Simulation summary

Compound & Symmetry & Case & measured & Method & Remark & Result \\
\hline
Cu6TiMoSe8 & P-42m & - & - & HSE06 & - & calculated band gap with spin-orbit coupling 0.26 eV \\
Pt4Cu3Ge & #139 & - & - & r2SCAN & - & calculated band gap with spin-orbit coupling 0.00 eV \\
Ni4PdPt & #12 & - & - & r2SCAN & - & calculated band gap with spin-orbit coupling 0.00 eV \\
SrRu2Sb2 & #139 & - & - & HSE06 & - & calculated band gap with spin-orbit coupling 0.00 eV \\
NiIrO4 & Cmmm & - & - & r2SCAN & - & calculated band gap with spin-orbit coupling 0.00 eV \\
Ca4Bi6O13 & #38 & - & band gap = 2.82 eV (powder, diffuse reflectance) & HSE06 & - & calculated band gap with spin-orbit coupling 2.87 eV; density 7.15 g/cm³; energy above competing phases 12 meV/atom \\
AmCu2 & P6/mmm & - & - & r2SCAN & - & calculated band gap with spin-orbit coupling 0.00 eV \\
Y4MgAu & #216 & - & - & r2SCAN & - & calculated band gap with spin-orbit coupling 0.00 eV \\
Sc3Pt3CuGe2 & #189 & - & - & r2SCAN & - & calculated band gap with spin-orbit coupling 0.00 eV \\
In3Ga2Sn2 & #12 & - & - & r2SCAN & - & calculated band gap with spin-orbit coupling 0.00 eV \\
CsAu3Si & #12 & - & - & r2SCAN & - & calculated band gap with spin-orbit coupling 0.00 eV \\
Na3TlCe2Se6 & #12 & - & - & r2SCAN+rVV10 & - & calculated band gap with spin-orbit coupling 0.00 eV \\
Y2WRu5B2 & #127 & - & - & r2SCAN & - & calculated band gap with spin-orbit coupling 0.00 eV \\
SmIr2B2 & #70 & - & - & r2SCAN & 4f levels left out & calculated band gap with spin-orbit coupling 0.00 eV \\
Pd8Bi2Sb & C2/m & - & - & r2SCAN & - & calculated band gap with spin-orbit coupling 0.00 eV \\
K4U3PuS8 & #166 & - & - & r2SCAN+rVV10 & - & calculated band gap with spin-orbit coupling 0.00 eV \\
Th8Tc3Te4S & R-3m & - & - & r2SCAN+rVV10 & - & calculated band gap with spin-orbit coupling 0.00 eV \\
BaSrCuTe3 & #63 & - & - & r2SCAN+rVV10 & - & calculated band gap with spin-orbit coupling 0.00 eV \\
PdAuSnSb & #156 & - & - & HSE06 & - & calculated band gap with spin-orbit coupling 0.00 eV \\
Y4CTe2S & #10 & - & - & HSE06 & - & calculated band gap with spin-orbit coupling 0.00 eV \\
Tl3Pu2HfSe6 & #12 & - & - & r2SCAN+rVV10 & - & calculated band gap with spin-orbit coupling 0.00 eV \\
Eu3SbBr3 & #221 & - & - & r2SCAN+rVV10 & - & calculated band gap with spin-orbit coupling 0.00 eV \\
CdGe0.375Si0.625P2 & I-42d & random alloy & - & HSE06 & - & calculated band gap with spin-orbit coupling 2.01 eV \\
CuAl0.75B0.25Se2 & #122 & chemically disordered alloy & - & HSE06 & - & calculated band gap with spin-orbit coupling 2.33 eV \\